Values from experiment

[measured] RbUCuS3 (Cmcm, Z = 4, 153 K, diffraction): unit cell volume = 591.3 Å³
[measured] CdLa (CsCl type, Pm-3m, 2 atoms per cell, 298 K): unit cell volume = 59.5 Å³